compound & space group & system & functional & remark & result & experimental value \\
\hline
double perovskite OsNd2LiO6 & - & - & DFT-r2SCAN & - & crystallographic density D_x 7.95 g/cm³; energy above the convex hull of competing phases -41 meV/atom & - \\
ordered Ga0.5Al0.5N & R-3m & - & DFT-PBEsol & - & Hill-averaged shear modulus G_H 177.5 GPa; isotropic Young's modulus in the Voigt–Reuss–Hill (VRH) scheme 429.9 GPa; C11 544.5 GPa; C12 122.9 GPa; C13 77.49 GPa & - \\
lanthanum zinc bismuth oxide (LaZnBiO) & P4/nmm & - & DFT-PBE & - & net spin moment 0.0 Bohr magnetons per atom & - \\
barium manganese oxide (BaMnO2) & P3121 & - & r2SCAN+U & - & cell volume per atom 18 Å^3/atom & - \\
Li3Pt2 & R-3m & - & DFT-r2SCAN & - & cell volume per atom 14 Å^3/atom & - \\
CdTe, doped with 10^16.55 cm⁻³ Na, grown at 450 °C with anion share 1 & - & - & VASP (PBEsol) & - & log10 hole carrier concentration (cm-3) 16.57; acceptor ionisation energy 0.0498 eV & - \\
Sn3S4Se2 & C2/m & sheet, 1 monolayer & PBE+D3(BJ) & - & cleavage energy E_cl 0.3 J/m^2 & - \\
Cu2GeO5 & P-1 & - & r2SCAN+rVV10 & - & maximum on-site magnetic moment 1.01 Bohr magnetons; spontaneous magnetization 0.00 T; E(lowest non-FM order) − E(FM) -19 meV per magnetic atom & - \\
cubic diamond (C) & - & - & DFT-PBE & - & directional harmonic mean hole mass ⟨1/m_h*⟩⁻¹ 0.345 m_e & hole mass = 0.75 m_e (diamond, Hall effective mass) \\
bixbyite In2O3 & Ia-3 & biaxially strained by -3% in the (001) plane & DFT-r2SCAN & - & electron effective mass m* 0.21 m_e & unstrained In2O3 (Ia-3): electron mass = 0.3 m_e (crystalline) \\
KCu2NbS4 & P2 & - & r2SCAN+rVV10 & without LO-TO splitting & ω_max(Γ) 439 1/cm & - \\
MgB12C2 & Imma & - & DFT-r2SCAN & - & static dielectric constant 12 & - \\
ordered MoS1.5Se0.5 & P21/m & sheet, 2-layer & optB88-vdW & - & cleavage energy E_cl 0.4 J/m^2 & - \\
ordered Sr0.75Ca0.25O & Cmmm & - & r2SCAN+rVV10 & - & crystallographic density D_x 4.71 g/cm³; energy above the convex hull of competing phases 27 meV/atom; cohesive energy E_c 5.51 eV per atom & - \\
alpha-K2Te2 & - & - & r2SCAN+rVV10 & - & shear modulus μ 8 GPa; Young's modulus E 20 GPa & - \\
cubic SrCl2 & - & under 1.5 GPa & PET-OMAD-S (machine-learned potential) & - & cell volume per atom 26 Å^3/atom & SrCl2 (Fm-3m) at ambient pressure: volume = 28.30 Å³/atom (diffraction) \\